With PBEsol+DMFT, we obtain for Pt4Co (I4/m, #87) an electronic heat capacity coefficient γ of 63.85 mJ/(mol K²).
With PBEsol+DMFT, we obtain for WMoSn (I4/mmm, #139) an electronic heat capacity coefficient γ of 2.139 mJ/(mol K²).
Calculations on HfTiSi (P4/nmm) (+0.8% uniaxial strain along [110]) with PBEsol+DMFT yield an electronic heat capacity coefficient γ of 7.314 mJ/(mol K²).
Calculations on Ba2Cu3O5 (Cmmm, #65) with PBEsol+DMFT yield an electronic heat capacity coefficient γ of 11.36 mJ/(mol K²).
Calculations on Fe3As (P6_3/mmc, #194) with PBEsol+DMFT yield an electronic heat capacity coefficient γ of 99.08 mJ/(mol K²).
With PBEsol+DMFT, we obtain for D022 niobium trialuminide (NbAl3) (+1.5% [100]/[001] shear strain) an electronic heat capacity coefficient γ of 1.544 mJ/(mol K²).
With PBEsol+DMFT, we obtain for infinite-layer CaCuO2 (+3% biaxial strain parallel to (100)) an electronic heat capacity coefficient γ of 3.884 mJ/(mol K²).
With PBEsol+DMFT, we obtain for TiZn2Si (P4/mmm, #123) (-2% biaxial strain parallel to (001)) an electronic heat capacity coefficient γ of 3.384 mJ/(mol K²).
Calculations on chromium diboride (CrB2) (R-3m, #166) with PBEsol+DMFT yield an electronic heat capacity coefficient γ of 3.531 mJ/(mol K²). When CrB2 (P6/mmm) is measured, the Sommerfeld coefficient is 12.99 mJ/(mol K²) (at a low temperature, from the heat capacity, on a single crystal).
With PBEsol+DMFT, we obtain for Ti8Co7Ir (I4/mmm, #139) (under an applied pressure of 16 GPa) an electronic heat capacity coefficient γ of 72.42 mJ/(mol K²).
With PBEsol+DMFT, we obtain for CoPt3 (Pmmn, #59) an electronic heat capacity coefficient γ of 62.28 mJ/(mol K²).
Calculations on alpha-molybdenum diboride (MoB2) (P6/mmm, #191) (+3% biaxial strain parallel to (11-20)) with PBEsol+DMFT yield an electronic heat capacity coefficient γ of 4.479 mJ/(mol K²). In experiments on unstrained MoB2 (phase not stated), the Sommerfeld coefficient is 3.39 mJ/(mol K²).
Calculations on Fe5B2Pb (I4/mcm, #140) with PBEsol+DMFT yield an electronic heat capacity coefficient γ of 119.12 mJ/(mol K²).
With PBEsol+DMFT, we obtain for RhIrPt2 (F222, #22) an electronic heat capacity coefficient γ of 13.308 mJ/(mol K²).
With PBEsol+DMFT, we obtain for Mg2Ni3As (R-3m) an electronic heat capacity coefficient γ of 10.152 mJ/(mol K²).
Calculations on Ru3Ni (Imm2, #44) with PBEsol+DMFT yield an electronic heat capacity coefficient γ of 12.376 mJ/(mol K²).